Sr2MgS3 (P-3m1)
functional: r²SCAN
energy above hull: 71 meV/atom
cohesive energy: 4.49 eV/atom
density: 3.41 g/cm³

NiPdAg4 (Pmmm)
functional: RPA@r2SCAN
formation energy: 0.08 eV per atom

Ca3Cr2Ti3O12 (Ia-3d)
functional: r2SCAN+U
elastic constant (C11): 241 GPa
elastic constant (C12): 78.4 GPa
elastic constant (C44): 62.1 GPa

Ca2FeTa2O8 (C2/c)
functional: r2SCAN+U
nearest neighbours (Ta–O): 1.87 Å
nearest neighbours (Fe–O): 2.03 Å
nearest neighbours (Ca–O): 2.21 Å

Ba4SbI2Cl3 (Cm)
functional: PET-OMat-S (machine-learned potential)
formation energy: -2.06 eV per atom

WNi12Zn3 (P4/mmm)
functional: r²SCAN
states at the Fermi level: 0.59 per eV per atom

NaZr6C3O6 (P-31m)
functional: r²SCAN
shear modulus: 49 GPa
Young's modulus: 122 GPa

ErNiAl2 (Cmcm)
functional: r²SCAN
mean Bader charge (Er): 1.48 e
mean Bader charge (Ni): -3.14 e
mean Bader charge (Al): 0.83 e

amorphous Ta31Hf28Ti21Ge20 oxide
functional: r2SCAN+rVV10
remark: a learned potential made the glass; this method failed its lab check; its conductivities tend to be low
Allen-Feldman thermal conductivity at 300 K: 0.700 W/(m K)
thermal diffusivity at 300 K: 0.305 mm²/s

In(101) on top of YF3(010)
functional: r2SCAN+rVV10
spacing: 2.95 Å

Mg6TiO8 (Fm-3m)
functional: HSE06+BSE
binding energy of the lowest direct exciton: 1.841 eV
energy of the lowest bright exciton: 3.792 eV
refractive index at 589 nm with excitons: 1.905

CrFe2Ni (Cmm2)
functional: r²SCAN
electrons per atom (filled shells, Cr 3d): 5.2
band centre from the Fermi level (filled shells, Cr 3d): -2.24 eV
electrons per atom (filled shells, Fe 3d): 6.7
band centre from the Fermi level (filled shells, Fe 3d): -2.65 eV
electrons per atom (filled shells, Ni 3d): 8.8
band centre from the Fermi level (filled shells, Ni 3d): -2.28 eV

Au2ZnBi (P2_1/m)
functional: r²SCAN
mean Bader basin volume (Au): 22.0 Å³
mean Bader basin volume (Zn): 12.9 Å³
mean Bader basin volume (Bi): 24.7 Å³

Bi7Ta3O18 (P1), hydrogen interstitial (H_i)
functional: r2SCAN, against HSE06's band edges
defect's donor level, below the conduction-band bottom: 0.80 eV
defect's deepest level, from the nearer band edge: 0.80 eV
defect's acceptor level, above the valence-band top: 2.87 eV
formation energy of interstitial H⁺ at the valence-band top, from H2 gas: -1.59 eV

SnSe3 (P4/nmm)
functional: PBEsol
remark: doubtful: it relaxed to a cell whose proportions differ from the given one's by over 8%
density of states within about 0.2 eV of the Fermi level: 0.350 states/eV per atom
shear modulus (Hill average): 14.25 GPa
Young's modulus (Hill average): 38.92 GPa
elastic constant C11: 104.4 GPa
elastic constant C12: 64.66 GPa
elastic constant C13: 35.22 GPa

TiPdS2 (P-6m2)
functional: MACE-MPA-0 (machine-learned potential)
lowest optical phonon at the zone centre (negative if imaginary): 85.03 cm⁻¹

SrZnF4 (I41/a), interstitial F
functional: r2SCAN with HSE06 band edges
remark: further charges may be stable
transition level above valence band (0/-1): 2.84 eV
transition level below conduction band (0/-1): 4.76 eV

Sn2TeSe3 (Pmn21)
functional: r2SCAN+rVV10
interband ε2 (3 eV): 6.9
interband ε2 (5 eV): 14

La2Ir4Sn3Sb (P-4m2)
functional: r²SCAN
shear modulus: 43.6 GPa
Young's modulus: 118 GPa
Poisson ratio: 0.36
density: 11.5 g/cm³
hydrostatic bulk modulus: 138 GPa
universal anisotropy index: 0.04

Ca3In2Ga (P-3m1)
functional: r²SCAN
remark: metallic, and in good metals electrons carry most of the heat
bulk over shear modulus: 1.62
longitudinal sound speed: 4.08 km/s
transverse sound speed: 2.37 km/s
mean sound speed: 2.63 km/s
Debye temperature: 261 K
minimum lattice thermal conductivity: 0.55 W/(m K)

HgReCl6 (R-3)
functional: HSE06
calculated least direct gap: 1.88 eV

PtTe2 (R-3m)
functional: HSE06
calculated band gap with spin-orbit coupling: 0.00 eV
measured: PtTe2 (layered 1T, P-3m1): band gap = 0.5 eV (monolayer, scanning tunneling spectroscopy)

K2NaRhCl6 (P-3m1)
functional: r2SCAN+rVV10
volume: 26.3 Å³ per atom

Sc6Ag2Al (Immm)
functional: r²SCAN
electrons per atom (filled shells, Sc 3d): 1.8
band centre from the Fermi level (filled shells, Sc 3d): -1.18 eV
electrons per atom (filled shells, Ag 4d): 9.7
band centre from the Fermi level (filled shells, Ag 4d): -5.70 eV
electrons per atom (filled shells, Al 3p): 2.9
band centre from the Fermi level (filled shells, Al 3p): -2.07 eV

RuC4O4 (Ibam), carbon vacancy (V_C), site 8j at 0.26 0.94 0
functional: HSE06
transition level above valence band (0/-1): 1.31 eV
transition level below conduction band (0/-1): 1.80 eV
transition level above valence band (-1/-2): 2.00 eV
transition level below conduction band (-1/-2): 1.11 eV

K3Tl3SnBr8 (R-3m)
functional: r2SCAN+rVV10
energy above hull: 36 meV/atom
cohesive energy: 2.99 eV/atom
density: 4.39 g/cm³
formation energy with spin-orbit coupling: -1.273 eV/atom

KTaO3 (Pm-3m)
functional: rev-vdW-DF2
elastic constant C33: 441 GPa
elastic constant C44: 100 GPa
elastic constant C66: 100 GPa
measured: C44 = 109 GPa (cubic, single crystal, 298 K)

LiAg2PCl6 (R3), -3% biaxial strain in the (0001) plane
functional: LDA
calculated smallest direct gap: 2.713 eV

K3DyV2O8 (P-3m1)
functional: r²SCAN
electrons per atom (filled shells, O 2p): 4.9
band centre from the valence band top (filled shells, O 2p): -1.67 eV

In3Ga8Sn (P3m1)
functional: r²SCAN
plasma frequency: 8.29 eV
rms Fermi velocity: 11.8 ×10⁵ m/s
resistivity times mean free path: 8.83 ×10⁻¹⁶ Ω m²
lowest plasma frequency: 7.61 eV
highest plasma frequency: 8.61 eV
resistivity times mean free path along best axis: 8.34 ×10⁻¹⁶ Ω m²

C10H10Cl2N2S2Zn (C2/c)
functional: r2SCAN+rVV10 shifted to the HSE06 gap
refractive index at 589 nm (at 46° from c): 1.68
refractive index at 589 nm (along b): 2.00
refractive index at 589 nm (at 25° from a): 2.20

K6ZnP5 (Pmmn)
functional: r2SCAN+rVV10
plasma frequency: 1.09 eV
rms Fermi velocity: 3.16 ×10⁵ m/s
resistivity times mean free path: 129 ×10⁻¹⁶ Ω m²
lowest plasma frequency: 0.03 eV
highest plasma frequency: 1.88 eV
resistivity times mean free path along best axis: 43.7 ×10⁻¹⁶ Ω m²